Computed values

trigonal PdCoSb2 (P-3m1, No. 164) by PBEsol+DMFT -> electronic heat capacity coefficient γ 7.568 mJ/(mol K²)
tetragonal Sn2Rh (I4/mcm, No. 140), +1% (001) biaxial strain by PBEsol+DMFT -> electronic heat capacity coefficient γ 2.853 mJ/(mol K²)
GaGeSe (R-3m) by r²SCAN+rVV10 -> vibrational entropy (50 K) 13.8 J/(mol K), vibrational entropy (100 K) 37.5 J/(mol K), vibrational entropy (200 K) 76.5 J/(mol K), vibrational entropy (298 K) 103.5 J/(mol K), vibrational entropy (600 K) 153.9 J/(mol K), vibrational entropy (1000 K) 191.7 J/(mol K)
ZrWO5 (P-1) by PET-MAD, harmonic, on a structure that the potential relaxed and DFT didn't -> ratio of the lowest phonon gap's upper edge to its lower (1 if there is no gap) by a learned potential 1, zero-point energy by a learned potential 69.9 meV per atom, vibrational entropy at 298 K by a learned potential 134.4 J/(mol K)
CaAcOs2N4 (I4/mmm) by r²SCAN -> energy above hull 0.0 meV/atom, cohesive energy 5.81 eV/atom, states at Fermi level 0.26 per eV per atom, unenhanced Sommerfeld coefficient 4.96 mJ/(mol K²), density 10.1 g/cm³, formation energy with spin-orbit coupling -0.674 eV/atom
trigonal ordered Ba0.5Sr0.5AgAs (P-3m1, No. 164) by GGA-PBEsol -> lowest optical phonon at the zone centre (negative if imaginary) 58.91 cm⁻¹, mean linear thermal expansion coefficient at 300 K 14.71 10⁻⁶/K, thermal expansion coefficient across the c axis at 300 K 13.75 10⁻⁶/K, thermal expansion coefficient along the c axis at 300 K 16.62 10⁻⁶/K, mean Grüneisen parameter at 300 K 1.422, heat capacity at constant pressure at 300 K 74.25 J/(mol K)
a-Si0.873N0.127:H (37 at.% H, 2.264 g/cc) by r²SCAN+rVV10 (remark: a learned potential made the glass) -> vibrational entropy at 300 K 1.62 k_B per atom, zero-point energy 127 meV/atom
keithconnite (Pd20Te7) by r²SCAN -> isochoric heat capacity (50 K) 332 J/(mol K), isochoric heat capacity (100 K) 540 J/(mol K), isochoric heat capacity (200 K) 634 J/(mol K), isochoric heat capacity (298 K) 656 J/(mol K), isochoric heat capacity (600 K) 670 J/(mol K), isochoric heat capacity (1000 K) 672 J/(mol K)
Ag2CuO2 (Immm) by r²SCAN+U -> energy above hull 49 meV/atom, states at Fermi level 0.13 per eV per atom, unenhanced Sommerfeld coefficient 1.50 mJ/(mol K²), density 8.00 g/cm³
C14 Laves phase Mg2Yb by r²SCAN -> energy above hull 0.0 meV/atom, cohesive energy 1.94 eV/atom, states at Fermi level 0.93 per eV per atom, unenhanced Sommerfeld coefficient 6.57 mJ/(mol K²), density 4.57 g/cm³, formation energy with spin-orbit coupling -0.126 eV/atom; vs experiment: formation enthalpy -40.49 kJ/mol (high-temperature drop calorimetry)
monoclinic FeHoGe2 (P21/m, No. 11) by r²SCAN -> energy above hull 89 meV/atom, states at Fermi level 0.46 per eV per atom, unenhanced Sommerfeld coefficient 4.36 mJ/(mol K²), density 8.44 g/cm³, net moment without 4f moments 0.00 μB per formula unit
tetragonal Cu2PtPd9 (P4/mmm, No. 123) by r²SCAN -> energy above hull 13 meV/atom, cohesive energy 4.24 eV/atom, states at Fermi level 1.33 per eV per atom, unenhanced Sommerfeld coefficient 37.4 mJ/(mol K²), density 12.27 g/cm³, formation energy with spin-orbit coupling -0.043 eV/atom